formula; symmetry; case; lab value; method; volume [Å³/atom]
Sn5Se6; R-3m; -; -; vdW-DF-cx; 26.2
FeReO4; P21212; -; -; r2SCAN+U; 10.6
rutile MoO₂; -; -; volume = 11.02 Å³/atom (diffraction); HSE06; 11.3
Lu-Y-Mg compound LuYMg₆; P4/mmm, tetragonal; -; -; PBEsol; 24.3
ordered Cd₀.₆₂₅Hg₀.₃₇₅S; P3m1, trigonal; -1% biaxial strain in the (0001) plane; -; PET-MAD-S 1.6+D3(BJ) (machine-learned potential); 25.0
ordered Ir₃Si₀.₅Ge₀.₅; I-42m, tetragonal; +1.5% uniaxial strain along [001]; -; HSE06; 13.9
Sc-Al compound Sc₃Al; Pm-3m, cubic; -; -; HSE06; 22.0
Ga-Bi compound GaBi; I4/m, tetragonal; at 1 GPa; -; PET-OMat-S (machine-learned potential); 26.5
zirconium nickel carbide Zr₂NiC; Cmcm, orthorhombic; -; -; r²SCAN; 14.9
La-Pd-Sn compound La₃Pd₄Sn₄; Immm, orthorhombic; -; -; r²SCAN; 24.8
sodium plutonium fluoride Na₂PuF₆; Immm, orthorhombic; -; -; r2SCAN+U; 13.6
NiPd4In; C2/m; -; -; r²SCAN; 15.1
LuLaO₂Te; I4mm, tetragonal; -; -; r²SCAN; 20.2
ordered Mg₀.₄Cd₀.₄Zn₀.₂S; P1, triclinic; -; -; PET-OMAD-S+D3(BJ) (machine-learned potential); 22.0
calcium yttrium gallium germanide CaYGaGe; Amm2, orthorhombic; -; -; r²SCAN; 24.1
scandium titanium nitride ScTi₃N₄; Cmmm, orthorhombic; -; -; r²SCAN; 9.9